First-principles data

Compound & Space group & Functional & Volume [Å³ per atom] & measured \\
\hline
Sr$_2$Zn$_2$I & P-6m2, #187 & r²SCAN+rVV10 & 30.7 & - \\
CoTeO$_4$ & Pnc2, #30 & r²SCAN+rVV10 & 10.9 & - \\
CsHf$_2$Se$_6$ & Immm, #71 & r²SCAN+rVV10 & 26.0 & - \\
tetraberyllium boride (Be$_4$B) & P4/nmm, #129 & DFT-r2SCAN & 7.8 & volume 8.00 Å³/atom (diffraction) \\
Ti7Ru9Sn4 & I-4 & DFT-r2SCAN & 15.4 & - \\
rock-salt CdS & Fm-3m & DFT-PBEsol & 19.8 & CdS (F-43m): volume 24.81 Å³/atom (diffraction) \\
TiNbTaAl$_5$ & P4/mmm, #123 & DFT-r2SCAN & 16.1 & - \\
CaGaCH & P4/nmm, #129 & DFT-r2SCAN & 13.1 & - \\
Hg$_3$O$_2$Cl$_2$ & I2$_1$3, #199 & DFT-r2SCAN & 23.5 & Hg3O2Cl2 (P21/c): volume 19.73 Å³/atom (diffraction) \\
NiMnF$_6$ & C2/m, #12 & r²SCAN+U & 12.3 & - \\
Ag2BaGeS4 & I-42m & DFT-r2SCAN & 23.7 & volume 23.36 Å³/atom (diffraction) \\
scandium(III) phosphate (ScPO$_4$) & P6$_4$22, #181 & DFT-r2SCAN & 12.5 & ScPO4 (I41/amd): volume 10.50 Å³/atom (diffraction) \\